First-principles data

According to r2SCAN+rVV10, MoW₂Te₆ (P6̄m2, No. 187) has an in-plane (ab) hole effective mass of 0.54 m_e and a c-axis hole effective mass of 2.5 m_e.

At the DFT-LDA level, Nb₂CSe₂ (R3̄m, No. 166) (biaxial ε_∥ = -1%, (0001) plane) (remark: doubtful: the average over energy may be far from the value at the Fermi level itself, and can even change the other way) shows a density of electronic states g(E) within roughly 0.2 eV on either side of the Fermi level of 0.220 states/eV per atom.

At the LAK level, K2CaH4 (I4/mmm) (remark: doubtful) shows an orientationally averaged effective hole mass (harmonic average) of 2.622 m_e.

According to r2SCAN+U shifted to the HSE06 gap, CoNiCaF₆ (P4₂nm, No. 102) has an ordinary refractive index at 589 nm of 1.50 and a c-axis refractive index at 589 nm of 1.53.

According to r2SCAN meta-GGA, AlMnSc₂C (P4/mmm, No. 123) has a mean-field critical temperature of 1780 K, a total magnon bandwidth W_mag of 363 meV and a maximum spin-wave velocity of 120 km s⁻¹.

At the r2SCAN+rVV10 level, the hexagonal Be(101̄1)/tetragonal SrCu₂O₂(100) interface shows a shortest interatomic distance across the interface of 1.52 Å and an interfacial dipole energy of 1.27 eV.

At the BEEF-vdW level, ordered MgS₀.₅Te₀.₅ (R3m, No. 160) shows a volume of 28.6 A^3/atom.

According to HISS, ordered Ge₀.₅Sn₀.₅PbC (I4̄m2, No. 119) has a lowest ω_opt(Γ) (< 0 if imaginary) of 45.40 cm-1.

At the r2SCAN+U level, NiCuTeO₆ (P4₂nm, No. 102) shows an absolute value of the spin moment μ_S at the Cu site (SOC included) of 0.99 μ_B, an absolute value of the spin moment μ_S at the Ni site (SOC included) of 1.03 μ_B, an absolute value of the spin moment μ_S at the O site (SOC included) of 0.17 μ_B and a net spin moment with SOC of 1.00 μB per formula unit.

At the r2SCAN meta-GGA level, Ba₂Si₃O₈ (P2₁, No. 4) (600 K) shows a κ_lat of 1.2 W/m·K, a lattice thermal conductivity κ_pure of isotopically pure material of 1.2 W/m·K, a κ_L at 100 nm grain size of 1.1 W/m·K, a phonon thermal diffusivity of 0.50 mm²/s, an isochoric heat capacity Cv of 2.31 MJ/(m³ K) and a heat-capacity-weighted anharmonic linewidth-to-frequency ratio in percent of 6.4.

According to r2SCAN meta-GGA, YSr₂GeS₅ (Cmc2₁, No. 36) has a Sr 4d partial density of states at the Fermi level per eV per Sr atom of 0.006, an Y 4d partial density of states at the Fermi level per eV per Y atom of 0.016, a Ge 4s partial density of states at the Fermi level per eV per Ge atom of 0.10, a Ge 4p partial density of states at the Fermi level per eV per Ge atom of 0.047 and a S 3p partial density of states at the Fermi level per eV per S atom of 0.026.

Measurements on Bi3AgS5 (C2/m) find a band gap of 0.6 eV (polycrystal, 295 K, diffuse reflectance absorption edge). According to r2SCAN+rVV10, pavonite (Bi₃AgS₅) has a theoretical energy gap of 0.69 eV.

According to SG4, ordered Cd₀.₆Zn₀.₄Se₀.₂Te₀.₈ (I4̄m2, No. 119) has a Debye temperature from elastic constants of 180.1 K.

At the HSE06, with r2SCAN's spin-orbit correction level, Sn₂BaO₅ (Pbam, No. 55) (wavelength: 266, thickness: 1000, diameter: 30, bias: 2, gap: HSE06, bands: semilocal, hole mobility: 0.75) (remark: with an input set by hand) shows a theoretical bandgap of the photodiode absorber of 3.22 eV.

According to HSE06 hybrid DFT, MnCdNaCl₅ (C2/c, No. 15) has a theoretical energy gap of 4.64 eV.

At the r2SCAN meta-GGA level, FeV₂Ti₈ (C2/m, No. 12) shows a Ti 3d partial density of states at the Fermi level per eV per Ti atom of 0.61, a V 3d partial density of states at the Fermi level per eV per V atom of 0.47 and a Fe 3d partial density of states at the Fermi level per eV per Fe atom of 0.38.

At the r2SCAN+rVV10 level, NbAg₂CsCl₈ (P1̄, No. 2) shows an electron effective mass m* along a direction tilted 5° from the reciprocal axis a* of 0.90 m_e, an electron mass 7° off the c-axis of 2.0 m_e and an electron effective mass at 8° from the normal to the ac plane of 15 m_e.

According to r2SCAN+rVV10, the cubic Mg₂Sn(110)/cubic GaAs(110) interface has an interface separation energy of 0.859 J m-2, a shortest interatomic distance across the interface of 2.60 Å and an interfacial dipole energy of -0.806 eV.

At the DFT (PBEsol) level, Zn₂Ge (Fm3̄m, No. 225) shows a volume of 17.5 A^3/atom.

At the DFT (PBEsol) level, Ga₃Ru₄Cr (114) (I4/mmm, No. 139) shows an electron work function of 4.81 eV.

According to r2SCAN+rVV10 shifted to the HSE06 gap, ordered Cs₀.₅Rb₀.₅SeH (Pm, No. 6) has a refractive index in the long-wavelength limit of 1.76, a high-frequency dielectric constant of 3.10, an index of refraction n for 589 nm light of 1.81, a birefringence Δn at long wavelengths of 0.009, a birefringence at 589 nm of 0.018 and a constringence of 20.

According to r2SCAN+rVV10, MgHg4Zn3S8 (P-4) has a net spin moment of 0.00 μB per atom.

According to r2SCAN meta-GGA, SnAu₂Sr₅ (I4/mcm, No. 140) has a ΔE_f of -0.69 eV/atom.

At the HSE06 + spin-orbit coupling level, the junction between In₀.₁₂₅Al₀.₆₈₇₅Ga₀.₁₈₇₅As₀.₅₆₂₅P₀.₄₃₇₅ and InₓAl₁₋ₓP (x = 0.4375) on GaAs(001) shows a valence band offset ΔE_v (positive if lower in the second layer) of 0.255 eV, a theoretical energy gap of the first layer of 1.980 eV and a theoretical energy gap of the second layer of 2.177 eV.

At the r2SCAN meta-GGA level, Ca2MnAu4Ga3 (P-4m2) shows a free-carrier plasma frequency of 3.59 eV, a Fermi velocity v_F (rms) of 5.06 ×10⁵ m/s, an electrical resistivity times electron MFP of 21.0 ×10⁻¹⁶ Ω m², a smallest intraband plasma frequency of 2.36 eV, a largest principal plasma frequency of 4.07 eV and a ρλ product along the best axis of 16.8 ×10⁻¹⁶ Ω m².

According to r2SCAN+rVV10, YAgP2Se6 (P-31c) has a Pugh's ratio B/G of 1.92, a longitudinal speed of sound of 3.05 km s⁻¹, a transverse elastic wave velocity v_t of 1.69 km s⁻¹, a mean sound velocity v_m of 1.88 km s⁻¹, a Debye temp. of 190 K and a minimum lattice thermal conductivity of 0.41 W/m·K.

According to Meep, on r2SCAN, GaBi₆O₁₂ (R3̄, No. 148) has a wire-grid polarizer extinction ratio at 365 nm of 6.7 dB and a transmission of the wire grid at 365 nm of 84 %.

At the r2SCAN meta-GGA level, the (010) surface of Mg2As2O7 (C2) shows a surface energy of 0.93 J m-2.

At the r2SCAN meta-GGA level, Au₅BaGe₂ (Immm, No. 71) shows a ΔE_f of -0.34 eV/atom.

According to HSE06 hybrid DFT, PdCs₂TeO₆ (P3̄m1, No. 164) has a ΔE_f of -1.13 eV/atom.

Experimentally, SnFe (P6/mmm) has a plasma energy of 1.62 eV (in the basal plane, by optical reflectivity, on a single crystal). At the r2SCAN meta-GGA level, kagome SnFe (P6/mmm, No. 191) shows a free-carrier plasma frequency of 4.89 eV, a Fermi velocity v_F (rms) of 6.15 ×10⁵ m/s, an electrical resistivity times electron MFP of 14.1 ×10⁻¹⁶ Ω m², a smallest intraband plasma frequency of 4.50 eV, a largest principal plasma frequency of 5.57 eV and a ρλ product along the best axis of 10.4 ×10⁻¹⁶ Ω m².

According to r2SCAN meta-GGA, Fe4Ni15As (P4/mmm) has a spontaneous magnetization of 1.21 T and a DOS spin polarization at E_F of -54 %.